DFT results

PBE0 gives a vacancy of N next to interstitial H in wurtzite AlN (space group P63mc) (remark: the atom fills the vacancy) a charge-state transition level (2+/0) referenced to the VBM of 3.56 eV.
GGA-PBEsol predicts that LaMn2Si2 (space group I4/mmm) has a wavenumber of the lowest-lying optical phonon at the Brillouin zone centre (negative if imaginary) of 153.0 cm-1.
r2SCAN+U predicts that ScMo2O6 (space group P21) has a shear modulus G of 96 GPa and a Young's modulus of 250 GPa.
r2SCAN+rVV10 predicts that P-3m1 PtSe2(0001) on I41/amd NbBO4(100) (remark: this method failed a lab check: work of separation) has a W_sep of 0.35 J/m².
HSE gives Sn substituting for Sb in CaZnSbH (space group R3m) (25% Sn) a theoretical ε(lowest unoccupied) − ε(highest occupied) of 0.000 eV.
r²SCAN predicts that CaZnF4 (space group P21/c) has an effective mass of conduction electrons along a direction inclined 18° to the reciprocal lattice vector a* of 0.55 mₑ, an electron effective mass along b of 0.56 mₑ and a me* (18° from [001]) of 0.57 mₑ.
GGA-PBEsol predicts that the (11-20) surface of LaNiGa (space group P63/mmc) (8.5 Å film) has a work function Φ of 3.66 eV.
r2SCAN+rVV10 gives Y5SiTe5 (space group C2/m) a formation energy per atom of -1.56 eV atom⁻¹.
r²SCAN predicts that GeV4Se4S4 (space group F-43m) has a pressure coefficient of the band gap dE_g/dP of -23.3 meV/GPa, a theoretical dE_g/d ln V of 1.23 eV, a theoretical V(∂Eg^dir/∂V) of -0.96 eV, a d(log moment)/d(log volume) of 1.38 and an inverse volume compressibility of 52.7 GPa.
MS1 predicts that CaSc2ZrO6 (space group R-3) has a cell volume per atom of 14.4 Å³/atom.
r2SCAN with HSE06 band edges predicts that Li on Zn's site in Mg3ZnO4 (space group Pm-3m) (in the growth that favours it most) (remark: further charges may be stable) has a defect formation energy of the -1 charge state for EF at the valence band edge of 1.22 eV.
r2SCAN+rVV10 shifted to the HSE06 gap predicts that C7H15NaO7Te (space group P21) has a direct absorption edge (α = 1 μm⁻¹) of 4.87 eV, a theoretical excess of the optical onset over the energy gap of 0.45 eV, a direct absorption edge (α = 10 μm⁻¹) of 4.98 eV, a direct absorption coefficient at 589 nm of 0.00 per μm and an ideal solar cell efficiency for a 0.5 μm thick absorber with direct absorption only of 0.0 %.
r²SCAN predicts that Rb2NaTiOF5 (space group I4mm) has an absolute value of eQV_zz/h at the sodium nucleus of 1.23 MHz, a frequency of the uppermost Na NQR line of 0.617 MHz, a principal component of the electric field gradient at the titanium site of -7.05 ×10²¹ V/m², an EFG asymmetry parameter η at the Ti site of 0.00, an absolute value of eQV_zz/h at the titanium nucleus of 42.1 MHz and a frequency of the uppermost Ti NQR line of 9.02 MHz.
r²SCAN gives HfTiMoRh (space group F-43m) a Fermi-level density of states of 0.77 per eV per atom.
r²SCAN predicts that Sr3Pd3Ag (space group Cmcm) has a minimum Pd–Pd interatomic distance of 2.73 Å, a shortest Pd–Ag bond length of 2.75 Å and a shortest Sr–Pd bond length of 3.09 Å.
r2SCAN+rVV10 with HSE06 band edges gives the H interstitial in GeSb4S7 (space group P21/m) (defect formation energy minimized over growth conditions) a midgap formation energy of 1.03 eV.
r²SCAN gives Cs2NaPu3O12 (space group R-3m) a shortest Pu–O bond length of 1.80 Å, a shortest Na–O bond length of 2.33 Å and a shortest Cs–O bond length of 3.35 Å.
r²SCAN predicts that CaCoIrAs2 (space group I-4m2) has a Fermi-level density of states of 0.35 per eV per atom.
r²SCAN predicts that Ni5AlSi2 (space group Pbam) has a mean Bader effective charge QB of Ni of -0.50 e, a mean Bader effective charge QB of Al of 2.14 e and a mean Bader effective charge QB of Si of 0.19 e.
r²SCAN gives TiMnRhGe (space group F-43m) (at 300 K) an upper cut-off frequency enclosing 50% of the integrated spectral thermal conductivity κ(ω) for 100 nm grains of 131 cm-1 and an upper cut-off frequency enclosing 90% of the integrated spectral thermal conductivity κ(ω) for 100 nm grains of 248 cm-1.
r²SCAN gives Ba3ZnSb2O9 (space group P-3m1) a shear modulus G of 77.2 GPa, a Young's modulus of 196 GPa, a Poisson's ratio of 0.27, a crystallographic density Dx of 6.99 g/cc, an inverse volume compressibility of 140 GPa and an AU of 0.52.
r2SCAN with HSE06 band edges gives a Cl-on-O substitution in Ag2PO3F (space group C2/c) (8f lattice site located at 0.15, 0.15, 0.11) a charge-state transition level (+/-) referenced to the VBM of 2.02 eV and a charge-state transition level (+/-) under the CBM of 0.65 eV.
r²SCAN predicts that YFe4Ga (space group F-43m) has an Y atomic magnetic moment μ(Y) of -0.30 Bohr magnetons, a Fe atomic magnetic moment μ(Fe) of 2.71 Bohr magnetons and a Ga atomic magnetic moment μ(Ga) of -0.12 Bohr magnetons.
r2SCAN with HSE06 band edges gives a Co-on-Hg substitution in HgBeS2 (space group Pna21) (defect formation energy minimized over growth conditions) (remark: further charges may be stable) a defect formation energy of the +3 charge state for EF at the valence band edge of 0.81 eV, a defect formation energy of the +2 charge state for EF at the valence band edge of 0.55 eV, a defect formation energy of the +1 charge state for EF at the valence band edge of 0.06 eV, a defect formation energy of the 0 charge state for EF at the valence band edge of 0.24 eV, a defect formation energy of the -1 charge state for EF at the valence band edge of 2.68 eV and a defect formation energy of the -2 charge state for EF at the valence band edge of 5.95 eV.
GGA-PBEsol gives Bi2S3 (space group P31c) a me* of 0.22 mₑ. Measurements on Bi2S3 (Pnma) find an electron mass of 0.76 m_e (polycrystal, 3.4e+19 carriers per cm³, 295 K).
HSE predicts that In2Al5Sb4As3 (space group R3m) (at 1 gigapascals) has a cell parameter a of 4.279 Å, a cell length c of 73.23 Å, a crystallographic density Dx of 4.619 g/cc, a ⟨dNN⟩ of 2.553 Å, a shortest Sb nearest-neighbour distance of 2.633 Å and a d_max from Sb to its first coordination shell of 2.809 Å.
HISS predicts that a neutral P antisite on the Al site (next to 1 As and 3 P) in Ga3Al3P5As (space group P2) (24 atoms/cell) has a theoretical ε(lowest unoccupied) − ε(highest occupied) of 0.000 eV and a largest atomic spin magnetic moment of 0.028 Bohr magnetons.
r2SCAN with HSE06 band edges predicts that a Si-on-Zr substitution in monoclinic ZrO2 (space group P21/c) (remark: further charges may be stable) has a charge-state transition level (0/-) referenced to the VBM of 4.56 eV, a charge-state transition level (0/-) under the CBM of 0.65 eV, a charge-state transition level (-/2-) referenced to the VBM of 4.88 eV and a charge-state transition level (-/2-) under the CBM of 0.33 eV.
r2SCAN+rVV10 gives Tl3Mn2HfTe6 (space group C2/m) a cell volume per atom of 29.7 Å³/atom.
HSE gives HfTiAg (space group P4/nmm) a cell volume per atom of 18.8 Å³/atom.
r²SCAN gives K2NaIrF6 (space group I4/m) an E(VB) − E(VB−1) of 0.00 eV.
HSE gives K4I2O9 (space group P63/mmc) an optical dielectric constant of 2.53, a RI of 1.59, a double refraction of 0.059, a sub-gap reflectivity R of 0.052 and an electronic polarizability αe of 20.7 Å³ per formula unit.